orthorhombic holmium cobaltite (HoCoO$_{3}$) in Pnma (at the r2SCAN+U geometry) was studied in PBE0 (remark: 4f levels left out), where its calculated energy gap equals 4.0 eV. monoclinic Mn$_{3}$O$_{2}$F$_{4}$ in C2 was studied in HSE, where its calculated energy gap equals 0.0 eV. Within HSE, orthorhombic HgMg$_{3}$STe$_{3}$ in Amm2 is found to have a calculated energy gap of 1.4 eV. Within r2SCAN+U, triclinic barium copper cobalt fluoride (BaCuCo$_{2}$F$_{8}$) in P-1 is found to have a calculated energy gap of 1.5 eV. Within HSE, trigonal manganese palladium oxide (Mn$_{2}$PdO$_{6}$) in P-31m is found to have a calculated energy gap of 3.2 eV. Within HSE, trigonal Ge$_{3}$Te$_{2}$Se in P-3m1 is found to have a calculated energy gap of 0.4 eV. In experiments on bulk ZrIr2 (Fd-3m), the band gap is 0 eV (a metal, no gap). A (001)-oriented surface of tetragonal intermetallic ZrIr$_{2}$ in I4$_{1}$/amd (18.5 Å thick film) was studied in GGA-PBEsol, where its calculated energy gap equals 0.0 eV. tetragonal intermetallic ScIrGa$_{5}$ in P4/mmm was studied in r²SCAN, where its calculated energy gap equals 0.0 eV.